Simulation summary

| formula | space group | theory | result | lab value |
|---|---|---|---|---|
| TiVO3 | R3c | DFT-HSE06 | calculated smallest direct gap 1.53 eV | - |
| HgF | I4/mmm | DFT-PBEsol | calculated smallest direct gap 2.64 eV | - |
| orthorhombic nitryl fluoride | Cmcm, #63 | DFT-HSE06 | calculated smallest direct gap 6.72 eV | - |
| Cs2NaGdF6 | Fm-3m | DFT-HSE06 | calculated smallest direct gap 8.83 eV | - |
| monoclinic HPO3 | P2_1/c, #14 | DFT-HSE06 | calculated smallest direct gap 7.50 eV; calculated Eg (with SOC) 7.45 eV | - |
| rhombohedral Ba2SrTeO6 | R-3, #148 | GW (G₀W₀@r²SCAN) | calculated smallest direct gap 6.17 eV; quasi-particle pole strength at the valence band top 0.77; Z factor at the conduction band edge 0.83; calculated Eg (with SOC) 6.05 eV; calculated direct band gap with SOC 6.18 eV | - |
| Li2Se2 | P-1 | DFT-HSE06 | calculated smallest direct gap 1.85 eV; calculated Eg (with SOC) 1.60 eV; density ρ 3.39 g/cc; ΔE vs. competing phases 47 meV per atom | - |
| w-BN | P63mc | DFT-HSE06 | calculated smallest direct gap 9.95 eV | BN (hexagonal (h-BN), P63/mmc): smallest direct gap 6.45 eV (film, doped, 300 K, photocurrent excitation spectroscopy) |